compound, symmetry, system, functional, remark, result, experiment
monoclinic C₆H₁₂N₄O₆, "P2₁/c, no. 14", -, HSE06, -, calculated Eg (direct) 3.93 eV; calculated energy gap including spin-orbit interaction 3.93 eV, -
monoclinic Li₅AuO₄, "C2/m, no. 12", -, r²SCAN, -, calculated Eg (direct) 2.44 eV; calculated energy gap including spin-orbit interaction 2.46 eV, -
NiRu3Ga4, Pmmm, -, "r2SCAN, harmonic", -, "lowest Γ-point optical phonon frequency (r2SCAN, negative if imaginary) 80 cm-1; r2SCAN maximum zone-center phonon frequency without the nonanalytic correction 287 cm-1; softest cell-doubling zone-boundary phonon in r2SCAN (imaginary frequencies given as negative) 54 cm-1; largest imaginary phonon frequency (r2SCAN, given as negative, 0 if none) 0 cm-1; highest phonon frequency calculated with r2SCAN 293 cm-1; first moment of the normalized r2SCAN phonon density of states 173 cm-1", -
cubic PdGa, "P2₁3, no. 198", -, r²SCAN, -, elastic shear modulus 56.5 GPa; Young's modulus of elasticity 150 GPa; Poisson's ratio 0.33; ρ 9.92 g/cc; bulk modulus (K) 148 GPa; universal elastic anisotropy (AU) 0.01, -
hexagonal Hf₄AuSiC₂, "P6̄m2, no. 187", keeping the Ta₄AuSiC₂ lattice, r²SCAN, -, basal-plane resistivity due to electron-phonon scattering at room temperature 26.25 micro-ohm cm; phonon-limited resistivity along the c axis at room temperature 58.56 micro-ohm cm; EPC constant λ 0.444; average distance an electron travels between collisions at room temperature 6.266 nm, -
CaPt3O6, Cmmm, "N on O's site, site 8p at 0.21 0.37 0", r2SCAN with HSE06 band edges, further charges may be stable, unpaired-spin count for q = 0 1; unpaired-spin count for q = -1 0.00, -
orthorhombic Ge₂ON₂, "Cmc2₁, no. 36", -, r²SCAN, -, "barrier height for polarisation switching, upper bound 277 meV/atom; potential-well depth of the polar phase (upper limit) 277 meV/atom; intrinsic coercive field Ec (upper bound) 219 MV/cm; energy difference ΔE (non-polar reference minus polar structure) 277 meV/atom", -
monoclinic Ba₂CaAl₂Sb₄, "C2/m, no. 12", -, r2SCAN+rVV10, -, mh* (2° from c) 0.24 m_0; mh* along b 1.4 m_0; hole effective mass at 2 degrees from the direction perpendicular to the bc plane 1.9 m_0, -
YZr2Au, P4mm, on the lattice of YZr2Ni, HSE06, -, average DOS within approximately ±0.2 eV of the Fermi level 0.749 states/eV per atom; Fermi velocity averaged over the Fermi surface 3.020 10⁵ m/s, -
orthorhombic perovskite NaOsO₃, -, -, rVV10, in its own antiferromagnetic order, net magnetization 0.00 μ_B/atom, -
(001)-oriented tetragonal Mg₂ZrSn surface, "P4/nmm, no. 129", -, r²SCAN, -, E_surf 0.73 J/m², -
rock-salt ZrC, Fm-3m, -, r²SCAN, -, cell volume per atom 13.1 A^3/atom, "volume = 12.98 Å³/atom (298 K, diffraction)"